Sr4GeP [P4/mmm, tetragonal] by r2SCAN → bulk modulus 34 GPa
magnesium zinc gallium germanide (Mg3ZnGa3Ge2) [P-62m, hexagonal] by r2SCAN → bulk modulus 65 GPa
zircon-type CrYO4 by PBE+U → bulk modulus 123 GPa [measured: bulk modulus = 136 GPa (zircon, powder, 300 K, high-pressure XRD)]
Mg5AgIn6 [Immm] by r2SCAN → bulk modulus 51 GPa
Co2NaAs3O10 [P-1, triclinic] by r²SCAN+U → bulk modulus 72 GPa
lithium manganese telluride (LiMn2Te3) [P6_322, hexagonal] by r2SCAN → bulk modulus 50 GPa
gallium tin sulfide (Ga4SnS7) [Pc, monoclinic] by r2SCAN → bulk modulus 34 GPa
ordered Si0.5Ge0.125Sn0.375 [P2, monoclinic] by PBEsol → bulk modulus 65 GPa
Rb2Sc2Bi2S [I4/mmm] by r²SCAN+rVV10 → bulk modulus 31 GPa
SrZn3Sb3 [R-3] by r²SCAN+rVV10 → bulk modulus 38 GPa
lithium zinc antimonide (LiZn3Sb5) [P-43m, cubic] by r²SCAN+D4 → bulk modulus 49 GPa
Ca-La-Y-Rh compound CaLa2YRh [P4/mmm, tetragonal] by r2SCAN → bulk modulus 43 GPa
VGeSb [I4mm] by N12 → bulk modulus 129 GPa
Fe3Co3Rh2 [P4/mmm] by r2SCAN → bulk modulus 205 GPa
Ti-Fe-Sn compound Ti3Fe8Sn [R3m, rhombohedral] by r2SCAN → bulk modulus 139 GPa
strontium gold zinc germanide (Sr2Au3ZnGe4) [P-4m2, tetragonal] by r2SCAN → bulk modulus 78 GPa
WCoB [Pnma] by r2SCAN → bulk modulus 357 GPa
Sr-Cu-Zn compound Sr2Cu3Zn [Fmmm, orthorhombic] by r2SCAN → bulk modulus 48 GPa
Y-Cu-Zn-Ag compound Y6Cu2ZnAg3 [I4mm, tetragonal] by SevenNet-l3i5 (machine-learned potential) → bulk modulus 65 GPa
La-Pt-In compound LaPtIn3 [I4mm, tetragonal] by PBEsol → bulk modulus 79 GPa
C2H12O4S [P2_1/c, monoclinic] by r²SCAN+rVV10 → bulk modulus 12 GPa
Sr-Ca-Ag-Hg compound Sr5CaAg4Hg2 [C2/m, monoclinic] by PET-OMat-S (machine-learned potential) → bulk modulus 29 GPa
Ti2Pt2Cu2ZnAl [P-4m2] by r2SCAN → bulk modulus 177 GPa
Ti3InO [Pm-3m] by r2SCAN → bulk modulus 138 GPa